Calculated properties

Calculations on monoclinic Ni(NO3)2·2H2O [P2_1/c, #14] with r²SCAN+U+rVV10 yield a vibrational entropy (50 K) of 15 J/(mol K), a vibrational entropy (100 K) of 58 J/(mol K), a vibrational entropy (200 K) of 148 J/(mol K), a vibrational entropy (298 K) of 222 J/(mol K), a vibrational entropy (600 K) of 393 J/(mol K) and a vibrational entropy (1000 K) of 546 J/(mol K).
Calculations on GdRe4Si2 [Pnnm] with r2SCAN yield a vibrational entropy (50 K) of 16.8 J/(mol K), a vibrational entropy (100 K) of 64.4 J/(mol K), a vibrational entropy (200 K) of 147.7 J/(mol K), a vibrational entropy (298 K) of 207.2 J/(mol K), a vibrational entropy (600 K) of 322.7 J/(mol K) and a vibrational entropy (1000 K) of 410.2 J/(mol K).
With r2SCAN, we obtain for Bi2IrO6 [Pc] a vibrational entropy (50 K) of 24.3 J/(mol K), a vibrational entropy (100 K) of 68.4 J/(mol K), a vibrational entropy (200 K) of 151.2 J/(mol K), a vibrational entropy (298 K) of 218.7 J/(mol K), a vibrational entropy (600 K) of 357.3 J/(mol K) and a vibrational entropy (1000 K) of 468.0 J/(mol K).
Calculations on tetragonal Ba6Fe8S15 [I4/m, #87] with r2SCAN yield a vibrational entropy (50 K) of 128 J/(mol K), a vibrational entropy (100 K) of 357 J/(mol K), a vibrational entropy (200 K) of 725 J/(mol K), a vibrational entropy (298 K) of 983 J/(mol K), a vibrational entropy (600 K) of 1467 J/(mol K) and a vibrational entropy (1000 K) of 1830 J/(mol K).
Calculations on trigonal ZnPtIrO6 [P-31c, #163] with r2SCAN yield a vibrational entropy (50 K) of 12.6 J/(mol K), a vibrational entropy (100 K) of 45.0 J/(mol K), a vibrational entropy (200 K) of 111.6 J/(mol K), a vibrational entropy (298 K) of 171.0 J/(mol K), a vibrational entropy (600 K) of 304.2 J/(mol K) and a vibrational entropy (1000 K) of 412.2 J/(mol K).
With r²SCAN+rVV10, we obtain for AgCuAl2Te4 [I-4] a vibrational entropy (50 K) of 56.0 J/(mol K), a vibrational entropy (100 K) of 132.0 J/(mol K), a vibrational entropy (200 K) of 240.8 J/(mol K), a vibrational entropy (298 K) of 313.6 J/(mol K), a vibrational entropy (600 K) of 448.8 J/(mol K) and a vibrational entropy (1000 K) of 549.6 J/(mol K).
Calculations on orthorhombic MgB12C2 [Imma, #74] with r2SCAN yield a vibrational entropy (50 K) of 2 J/(mol K), a vibrational entropy (100 K) of 8 J/(mol K), a vibrational entropy (200 K) of 40 J/(mol K), a vibrational entropy (298 K) of 88 J/(mol K), a vibrational entropy (600 K) of 250 J/(mol K) and a vibrational entropy (1000 K) of 412 J/(mol K).
With r2SCAN, we obtain for eta-W4Ni2C a vibrational entropy (50 K) of 15.4 J/(mol K), a vibrational entropy (100 K) of 61.6 J/(mol K), a vibrational entropy (200 K) of 142.1 J/(mol K), a vibrational entropy (298 K) of 200.2 J/(mol K), a vibrational entropy (600 K) of 312.9 J/(mol K) and a vibrational entropy (1000 K) of 399.7 J/(mol K).
Calculations on orthorhombic Sm2ZrS5 [Pnma, #62] with r2SCAN yield a vibrational entropy (50 K) of 20.0 J/(mol K), a vibrational entropy (100 K) of 71.2 J/(mol K), a vibrational entropy (200 K) of 167.2 J/(mol K), a vibrational entropy (298 K) of 236.8 J/(mol K), a vibrational entropy (600 K) of 370.4 J/(mol K) and a vibrational entropy (1000 K) of 470.4 J/(mol K).
With r²SCAN+U, we obtain for bartelkeite (PbFeGe3O7(OH)2·H2O) a vibrational entropy (50 K) of 27 J/(mol K), a vibrational entropy (100 K) of 87 J/(mol K), a vibrational entropy (200 K) of 215 J/(mol K), a vibrational entropy (298 K) of 323 J/(mol K), a vibrational entropy (600 K) of 570 J/(mol K) and a vibrational entropy (1000 K) of 779 J/(mol K).
Calculations on monoclinic Sr5Ge2N6 [C2/c, #15] with r2SCAN yield a vibrational entropy (50 K) of 36 J/(mol K), a vibrational entropy (100 K) of 108 J/(mol K), a vibrational entropy (200 K) of 237 J/(mol K), a vibrational entropy (298 K) of 335 J/(mol K), a vibrational entropy (600 K) of 538 J/(mol K) and a vibrational entropy (1000 K) of 698 J/(mol K).
With r2SCAN, we obtain for orthorhombic PbSbO2Cl [Cmcm, #63] a vibrational entropy (50 K) of 24.5 J/(mol K), a vibrational entropy (100 K) of 62.0 J/(mol K), a vibrational entropy (200 K) of 120.0 J/(mol K), a vibrational entropy (298 K) of 161.5 J/(mol K), a vibrational entropy (600 K) of 242.5 J/(mol K) and a vibrational entropy (1000 K) of 305.0 J/(mol K).
Calculations on tetragonal Sr2CuRhO6 [I4/m, #87] with r2SCAN yield a vibrational entropy (50 K) of 17 J/(mol K), a vibrational entropy (100 K) of 63 J/(mol K), a vibrational entropy (200 K) of 158 J/(mol K), a vibrational entropy (298 K) of 234 J/(mol K), a vibrational entropy (600 K) of 392 J/(mol K) and a vibrational entropy (1000 K) of 515 J/(mol K).
With r²SCAN+rVV10, we obtain for AgIn4SbSe8 [R3m] a vibrational entropy (50 K) of 105 J/(mol K), a vibrational entropy (100 K) of 252 J/(mol K), a vibrational entropy (200 K) of 461 J/(mol K), a vibrational entropy (298 K) of 592 J/(mol K), a vibrational entropy (600 K) of 832 J/(mol K) and a vibrational entropy (1000 K) of 1009 J/(mol K).
Calculations on tetragonal Li2BaSiS4 [I-42m, #121] with r2SCAN yield a vibrational entropy (50 K) of 19.2 J/(mol K), a vibrational entropy (100 K) of 63.2 J/(mol K), a vibrational entropy (200 K) of 148.8 J/(mol K), a vibrational entropy (298 K) of 213.6 J/(mol K), a vibrational entropy (600 K) of 343.2 J/(mol K) and a vibrational entropy (1000 K) of 442.4 J/(mol K).
Calculations on orthorhombic GaRhSe3 [Pnma, #62] with r²SCAN+rVV10 yield a vibrational entropy (50 K) of 17.5 J/(mol K), a vibrational entropy (100 K) of 54.5 J/(mol K), a vibrational entropy (200 K) of 119.5 J/(mol K), a vibrational entropy (298 K) of 164.5 J/(mol K), a vibrational entropy (600 K) of 248.5 J/(mol K) and a vibrational entropy (1000 K) of 311.5 J/(mol K).
With r²SCAN+U, we obtain for monoclinic CaW2O6 [C2/m, #12] a vibrational entropy (50 K) of 16.2 J/(mol K), a vibrational entropy (100 K) of 49.5 J/(mol K), a vibrational entropy (200 K) of 119.7 J/(mol K), a vibrational entropy (298 K) of 180.0 J/(mol K), a vibrational entropy (600 K) of 313.2 J/(mol K) and a vibrational entropy (1000 K) of 422.1 J/(mol K).
With r²SCAN+rVV10, we obtain for monoclinic C12H4F6 [C2/c, #15] a vibrational entropy (50 K) of 35 J/(mol K), a vibrational entropy (100 K) of 90 J/(mol K), a vibrational entropy (200 K) of 185 J/(mol K), a vibrational entropy (298 K) of 271 J/(mol K), a vibrational entropy (600 K) of 493 J/(mol K) and a vibrational entropy (1000 K) of 711 J/(mol K).
With r²SCAN+rVV10, we obtain for monoclinic SrSn2Cl6·5H2O [C2/c, #15] a vibrational entropy (50 K) of 74 J/(mol K), a vibrational entropy (100 K) of 204 J/(mol K), a vibrational entropy (200 K) of 415 J/(mol K), a vibrational entropy (298 K) of 569 J/(mol K), a vibrational entropy (600 K) of 876 J/(mol K) and a vibrational entropy (1000 K) of 1126 J/(mol K).
Calculations on orthorhombic ScPt2Si [Cmcm, #63] with r2SCAN yield a vibrational entropy (50 K) of 15.2 J/(mol K), a vibrational entropy (100 K) of 46.0 J/(mol K), a vibrational entropy (200 K) of 96.4 J/(mol K), a vibrational entropy (298 K) of 131.6 J/(mol K), a vibrational entropy (600 K) of 198.0 J/(mol K) and a vibrational entropy (1000 K) of 248.4 J/(mol K).
Calculations on monoclinic Ga2Ti2O7 [P2_1/c, #14] with r2SCAN yield a vibrational entropy (50 K) of 15 J/(mol K), a vibrational entropy (100 K) of 54 J/(mol K), a vibrational entropy (200 K) of 135 J/(mol K), a vibrational entropy (298 K) of 208 J/(mol K), a vibrational entropy (600 K) of 367 J/(mol K) and a vibrational entropy (1000 K) of 499 J/(mol K).
Calculations on trigonal CaNbSbO6 [P-31c, #163] with r2SCAN yield a vibrational entropy (50 K) of 12.6 J/(mol K), a vibrational entropy (100 K) of 42.3 J/(mol K), a vibrational entropy (200 K) of 109.8 J/(mol K), a vibrational entropy (298 K) of 170.1 J/(mol K), a vibrational entropy (600 K) of 302.4 J/(mol K) and a vibrational entropy (1000 K) of 411.3 J/(mol K).
Experiment gives CaWO4 (I41/a) a standard entropy of 126.4 J/(mol K) (298.15 K, evaluated compilation). With r2SCAN, we obtain for CaWO4 [I41/a] a vibrational entropy (50 K) of 10.2 J/(mol K), a vibrational entropy (100 K) of 34.8 J/(mol K), a vibrational entropy (200 K) of 85.2 J/(mol K), a vibrational entropy (298 K) of 126.0 J/(mol K), a vibrational entropy (600 K) of 214.2 J/(mol K) and a vibrational entropy (1000 K) of 286.2 J/(mol K).
Measurements on Cu3SbS4 (I-42m) find a standard entropy of 298 J/(mol K) (298 K, EMF). Calculations on enargite-type Cu3SbS4 with r2SCAN yield a vibrational entropy (50 K) of 32.8 J/(mol K), a vibrational entropy (100 K) of 92.8 J/(mol K), a vibrational entropy (200 K) of 192.8 J/(mol K), a vibrational entropy (298 K) of 263.2 J/(mol K), a vibrational entropy (600 K) of 396.8 J/(mol K) and a vibrational entropy (1000 K) of 497.6 J/(mol K).
In experiments on ZnGeP2 (I-42d), the standard entropy is 121.4 J/(mol K). With r2SCAN, we obtain for chalcopyrite ZnGeP2 [I-42d, #122] a vibrational entropy (50 K) of 8.4 J/(mol K), a vibrational entropy (100 K) of 30.0 J/(mol K), a vibrational entropy (200 K) of 72.0 J/(mol K), a vibrational entropy (298 K) of 104.4 J/(mol K), a vibrational entropy (600 K) of 169.2 J/(mol K) and a vibrational entropy (1000 K) of 219.2 J/(mol K).
With r2SCAN, we obtain for tetragonal ordered Mg0.5Cd0.5S [P-4m2, #115] a vibrational entropy (50 K) of 8.2 J/(mol K), a vibrational entropy (100 K) of 21.2 J/(mol K), a vibrational entropy (200 K) of 44.2 J/(mol K), a vibrational entropy (298 K) of 61.4 J/(mol K), a vibrational entropy (600 K) of 94.4 J/(mol K) and a vibrational entropy (1000 K) of 119.4 J/(mol K).
Calculations on Zn(O2)F2 [P2/c] with r²SCAN+rVV10 yield a vibrational entropy (50 K) of 23.0 J/(mol K), a vibrational entropy (100 K) of 58.5 J/(mol K), a vibrational entropy (200 K) of 114.5 J/(mol K), a vibrational entropy (298 K) of 154.5 J/(mol K), a vibrational entropy (600 K) of 232.0 J/(mol K) and a vibrational entropy (1000 K) of 292.5 J/(mol K).
Calculations on trigonal SrCrTeO6 [P-31c, #163] with r2SCAN yield a vibrational entropy (50 K) of 13.5 J/(mol K), a vibrational entropy (100 K) of 45.0 J/(mol K), a vibrational entropy (200 K) of 110.7 J/(mol K), a vibrational entropy (298 K) of 169.2 J/(mol K), a vibrational entropy (600 K) of 300.6 J/(mol K) and a vibrational entropy (1000 K) of 409.5 J/(mol K).
With r2SCAN, we obtain for monoclinic BaCrSe2F [P2_1/m, #11] a vibrational entropy (50 K) of 22.5 J/(mol K), a vibrational entropy (100 K) of 64.0 J/(mol K), a vibrational entropy (200 K) of 129.5 J/(mol K), a vibrational entropy (298 K) of 174.5 J/(mol K), a vibrational entropy (600 K) of 258.5 J/(mol K) and a vibrational entropy (1000 K) of 321.5 J/(mol K).
With r²SCAN+U, we obtain for rhombohedral Ni2ScSbO6 [R3, #146] a vibrational entropy (50 K) of 5 J/(mol K), a vibrational entropy (100 K) of 31 J/(mol K), a vibrational entropy (200 K) of 102 J/(mol K), a vibrational entropy (298 K) of 169 J/(mol K), a vibrational entropy (600 K) of 318 J/(mol K) and a vibrational entropy (1000 K) of 440 J/(mol K).
Calculations on Mn2VSe4 [C2/m] with r2SCAN yield a vibrational entropy (50 K) of 26.6 J/(mol K), a vibrational entropy (100 K) of 88.2 J/(mol K), a vibrational entropy (200 K) of 186.9 J/(mol K), a vibrational entropy (298 K) of 251.3 J/(mol K), a vibrational entropy (600 K) of 371.0 J/(mol K) and a vibrational entropy (1000 K) of 459.2 J/(mol K).
Calculations on orthorhombic Ag3VSe2S2 [Cmm2, #35] with r²SCAN+rVV10 yield a vibrational entropy (50 K) of 63.2 J/(mol K), a vibrational entropy (100 K) of 130.4 J/(mol K), a vibrational entropy (200 K) of 233.6 J/(mol K), a vibrational entropy (298 K) of 304.8 J/(mol K), a vibrational entropy (600 K) of 438.4 J/(mol K) and a vibrational entropy (1000 K) of 539.2 J/(mol K).